First-principles data

| formula | space group | system | functional | remark | result | experiment |
|---|---|---|---|---|---|---|
| InBiS2 | R-3m, #166 | - | HSE06 | - | calculated band gap with SOC 0.00 eV | - |
| Ga2Cr | P4/mmm, #123 | - | r2SCAN | - | average interband ε₂ between 800 and 2500 nm 9.1 | - |
| TlBO2 | P41 | - | r2SCAN shifted to the HSE06 gap | - | ordinary refractive index at 589 nm 2.01; real part of the refractive index for E ∥ c at 589 nm 2.09 | - |
| Zn2Rh4FeZr | P4/mmm, #123 | - | r2SCAN | - | density of states at the Fermi energy 0.17 per eV per atom | - |
| Cr2MnMo3V6 | Cmmm, #65 | +1.2% uniaxial strain along [010] | HSE06 | - | density of states N(E) averaged over approximately E_F ± 0.4 eV 0.584 states/eV per atom | - |
| C2/m Al2O3(100) on Fm-3m Pt(100) | - | - | r2SCAN+rVV10 | this method missed its lab check | film's static dielectric constant along the surface normal 8.11 | - |
| Nb6Ta5Hf | Immm, #71 | - | r2SCAN | - | absorption cross section per unit volume of a small sphere in water from 400 to 700 nm 17 μm²/μm³; absorption cross section per unit volume of a small sphere in water from 700 to 1350 nm 3.5 μm²/μm³ | - |
| RhCr2N | P-6m2, #187 | - | r2SCAN | - | free-carrier plasma frequency 3.48 eV; rms electron group velocity at E_F 2.79 ×10⁵ m/s; λ × ρ_0 12.9 ×10⁻¹⁶ Ω m²; minimum plasma energy ħω_p 2.68 eV; ħω_p (max) 3.82 eV; ρλ product along the best axis 11.9 ×10⁻¹⁶ Ω m² | - |
| chalcopyrite zinc silicon diarsenide | - | - | r2SCAN | - | shear modulus 49 GPa; modulus of elasticity in tension 121 GPa | - |
| RhTi | Pmma, #51 | - | PBEsol | - | V/N 14.4 Å3/atom | RhTi (P4/mmm): volume = 14.60 Å³/atom (diffraction) |
| In4AuAg | Amm2, #38 | - | r2SCAN | - | volumetric mass density 9.153 g cm⁻³; nearest-neighbor distance averaged over all atoms 2.868 Å; lattice parameter along the a axis 13.11 Å; cell length b 6.956 Å; lattice constant c 12.16 Å | - |
| Ni3Ga | Pm-3m | - | r2SCAN | - | formation energy from the elements -0.28 eV per atom | - |
| MgSe2 | Pnnm, #58 | on the lattice of MgTe2 | PBEsol | - | lowest zone-center optical phonon frequency (negative if imaginary) 52.89 cm-1 | - |
| C12H18Br2 | P21/c, #14 | - | HSE06 | - | calculated E_g (direct) 5.67 eV; calculated band gap with SOC 5.66 eV | - |
| In4MnAgS8 | R3m, #160 | at 300 K | r2SCAN | metallic, and in good metals electrons carry most of the heat; the lattice part leaves out scattering by electrons, so may be too high | κ_lat 2.3 W/m-K; lattice contribution to thermal conductivity in the isotopically pure limit 2.3 W/m-K; lattice thermal conductivity κ_L for 100 nm grains 1.4 W/m-K; phonon thermal diffusivity D_ph 1.3 mm²/s; constant-volume heat capacity 1.72 MJ/(m³ K); heat-capacity-weighted anharmonic linewidth (% of frequency) 3.4 | - |
| Ga2K2O2TeS | Pmm2, #25 | 2 + 2 superlattice | SevenNet-0 (machine-learned potential) | - | formation energy from the elements -1.16 eV per atom | - |
| Co3Hf2Mg | P4/mmm, #123 | - | r2SCAN | - | fractional change in magnetic moment per fractional change in volume 1.24; bulk modulus 112 GPa | - |
| GaZn3Cu6 | P21/m, #11 | - | r2SCAN | - | average Bader charge of Cu -0.12 e; average Bader charge of Zn 0.17 e; average Bader charge of Ga 0.19 e | - |
| PaNdO4 | P4/mmm, #123 | - | r2SCAN | - | shear modulus 76 GPa; modulus of elasticity in tension 198 GPa | - |
| MgPbCa2Te4 | P2/m, #10 | - | r2SCAN+rVV10 | - | energy separation between the two highest valence bands 0.18 eV | - |
| Sr2CN2ICl | Cm, #8 | - | r2SCAN | - | formation energy from the elements -1.60 eV per atom | - |
| Pb2ZrTiO6 | R3m | holes | HSE06 with spin–orbit coupling | - | S at carrier concentration 1e+18 cm⁻³ and T = 600 K 645 uV/K; S at carrier concentration 1e+19 cm⁻³ and T = 600 K 447 uV/K; S at carrier concentration 1e+20 cm⁻³ and T = 600 K 253 uV/K; S at carrier concentration 1e+21 cm⁻³ and T = 600 K 89 uV/K | - |
| Ba2OTe | P4/nmm, #129 | N_O center | HSE06 | - | ε(2+/1+) − E_v 0.53 eV; E_c − ε(2+/1+) 2.07 eV; ε(1+/0) − E_v 0.79 eV; donor ionization energy (1+/0) 1.81 eV; acceptor ionization energy (0/1−) 1.86 eV; E_c − ε(0/1−) 0.75 eV | - |
| KZrHP2O8 | P2/c, #13 | V_H center | r2SCAN with HSE06 band edges | - | ε(1+/0) − E_v 1.07 eV; donor ionization energy (1+/0) 5.11 eV; acceptor ionization energy (0/1−) 1.62 eV; E_c − ε(0/1−) 4.56 eV | - |
| In3Sc2 | Fdd2, #43 | - | r2SCAN | - | free-carrier plasma frequency 3.04 eV; rms electron group velocity at E_F 3.49 ×10⁵ m/s; λ × ρ_0 19.6 ×10⁻¹⁶ Ω m²; minimum plasma energy ħω_p 2.56 eV; ħω_p (max) 3.33 eV; ρλ product along the best axis 15.7 ×10⁻¹⁶ Ω m² | - |
| C15H13NO5S | P-1, #2 | - | r2SCAN+rVV10 | - | energy above the hull (EAH) 349 meV atom⁻¹; atomization energy per atom 4.96 eV per atom; volumetric mass density 1.57 g cm⁻³ | - |
| SnPdTe4 | P2/m, #10 | - | r2SCAN+rVV10 | - | zz component of the Pd electric-field-gradient tensor in its principal axis system 1.44 ×10²¹ V/m²; (V_xx − V_yy)/V_zz at the Pd site 0.71; modulus of the palladium nuclear quadrupole coupling e²Qq/h 23.0 MHz; position of the highest-frequency peak in the palladium NQR spectrum 6.39 MHz; zz component of the Sn electric-field-gradient tensor in its principal axis system -4.44 ×10²¹ V/m²; (V_xx − V_yy)/V_zz at the Sn site 0.67 | - |
| PbAgLi2 | F-43m, #216 | - | r2SCAN | - | V/N 18.7 Å3/atom | volume = 18.61 Å³/atom (diffraction) |
| MgAg6F8 | R-3, #148 | - | r2SCAN | - | electron effective mass for density of states calculations 0.51 m₀; CB effective density of states at 300 K 9.2e+18 cm^-3; gap to the next-higher conduction band 4.35 eV; hole effective mass m_p* 14 m₀; m*_DOS,h 23 m₀; 300 K effective density of valence-band states N_V 2.7e+21 cm^-3 | - |
| W4HgS8 | Amm2, #38 | - | r2SCAN | - | bulk modulus B_0 27 GPa | - |
| ZnZr4N3 | P63/mmc | - | r2SCAN | - | V/N 14.1 Å3/atom | - |
| Ca3Th2PuP6 | C2/m | - | r2SCAN+rVV10 | - | energy above the hull (EAH) 12 meV atom⁻¹; atomization energy per atom 5.22 eV per atom; volumetric mass density 5.63 g cm⁻³; ΔH_f (incl. SOC) -1.528 eV per atom | - |